First-principles data

[DFT-r2SCAN] Ca3MgAu6Ge4 in Imm2: electrons per atom (filled shells, Au 5d) = 9.7, band centre from the Fermi level (filled shells, Au 5d) = -5.06 eV, electrons per atom (filled shells, Ge 4s) = 1.6, band centre from the Fermi level (filled shells, Ge 4s) = -8.92 eV, electrons per atom (filled shells, Ge 4p) = 3.4, band centre from the Fermi level (filled shells, Ge 4p) = -3.42 eV
[r2SCAN+rVV10 shifted to the HSE06 gap] Ba2MnTeSe2 in Pnma: calculated onset above band gap = 0.61 eV, onset of direct absorption at 10 per μm = 3.16 eV, direct absorption at 589 nm = 0.00 per μm, efficiency of an ideal solar cell 0.5 μm thick by direct absorption = 6.0 %
[DFT-r2SCAN] BaIr2B2 in I4/mmm: colour CIELAB (L*) = 66, colour CIELAB (a*) = -4, colour CIELAB (b*) = 0.00, colour CIELAB (C*) = 4
[r2SCAN+rVV10] Al4SnSb2Se in I-42m, (110) surface: surface energy = 0.7 J/m²
[DFT-PBEsol] CoMoP2 in P6_3/mmc, neutral cobalt vacancy defect, 32 atoms per supercell: density of states within about 0.4 eV of the Fermi level = 0.375 states/eV per atom
[r2SCAN+rVV10] Cd4TeSe3 in I-42m: shear modulus = 14 GPa, Young's modulus = 39 GPa
[DFT-HSE06] Sr2YMn2GaO7 in Ima2: sizes of the largest moments within atomic spheres (Mn) = 4.02 μB
[DFT-r2SCAN] AgCuScF6 in C2/c, at T = 300 K: frequency below which heat is carried in 100 nm grains (50%) = 47 cm-1, frequency below which heat is carried in 100 nm grains (90%) = 263 cm-1
[DFT-r2SCAN] Hf3ZrCu2 in P4mm: interband ε2 (3 eV) = 16, interband ε2 (5 eV) = 9.6
[r2SCAN+U] BaNpO2(PO4)·H2O in P2_1/c: other spins edge below the valence band top = 0.07 eV, other spins edge above the conduction band bottom = 0.06 eV
[DFT-r2SCAN] Li8Cd4InSn2SbTe16 in Pm, silver interstitial defect: change of the cell's net moment with one Ag atom added = 0.00 μB
[DFT-r2SCAN] Sc4Ir2Ag in R-3m: wavelength (dip in reflectance) = 440 nm, reflectance (dip in reflectance) = 39 %
[HISS+SOC] Na2PtS2 (010) in Immm, 16.5 Å thick film: calculated smallest direct gap = 2.057 eV
[DFT-r2SCAN] PtAgB in R-3m, (0001) surface, ending in Ag over Pt: surface energy = 0.8 J/m²
[r2SCAN+rVV10] AgInSe0.5S1.5 in I-42d, random alloy: volume = 25 Å³ per atom
[DFT-r2SCAN] ScHf2NbCo8 in R3m: quadrupole coupling size (Nb) = 11.8 MHz, highest NQR line (Nb) = 1.97 MHz
[DFT-r2SCAN] Ir5Sn7 in I4mm: phonon-limited resistivity at 300 K = 64 μΩ cm
[HSE06 + spin-orbit coupling] YBi(BO3)2 in R-3, hole carriers: highest power factor over relaxation time (300 K) = 29 ×10¹⁰ W/(m K² s), highest power factor over relaxation time (600 K) = 43 ×10¹⁰ W/(m K² s), highest power factor over relaxation time (900 K) = 44 ×10¹⁰ W/(m K² s)
[r2SCAN, harmonic] HoScO3 in Pnma: lowest optical phonon at Γ (negative if imaginary) by r2SCAN = 78 cm⁻¹, highest phonon at Γ without the LO shift by r2SCAN = 671 cm⁻¹, lowest phonon among the waves that double the cell (negative if imaginary) by r2SCAN = 26 cm⁻¹, most imaginary phonon (negative, or 0 if there is none) by r2SCAN = 0 cm⁻¹, top of the phonon spectrum by r2SCAN = 705 cm⁻¹, mean phonon frequency by r2SCAN = 335 cm⁻¹
[DFT-r2SCAN] MgPd6P in R-3: reflectance (450 nm) = 47 %, reflectance (550 nm) = 52 %, reflectance (633 nm) = 57 %, reflectance (650 nm) = 57 %
[AM05] Yb2CdS4 in Fd-3m: volume = 24 Å³ per atom; vs measured: volume 24.24 Å³/atom (diffraction)
[r2SCAN+rVV10 shifted to the HSE06 gap] LiCaPuCl6 in P-31c: onset of direct absorption at 1 per μm = 5.85 eV, calculated onset above band gap = 2.21 eV, onset of direct absorption at 10 per μm = 6.13 eV, direct absorption at 589 nm = 0.00 per μm, efficiency of an ideal solar cell 0.5 μm thick by direct absorption = 0.1 %
[r2SCAN+rVV10] TaW5Cr in Fmm2: density of states within about 0.2 eV of the Fermi level = 0.440 states/eV per atom
[DFT-r2SCAN] HfSi4C4Sn in Cm, under biaxial strain of -1.5% in the (001) plane: volume = 14 Å³ per atom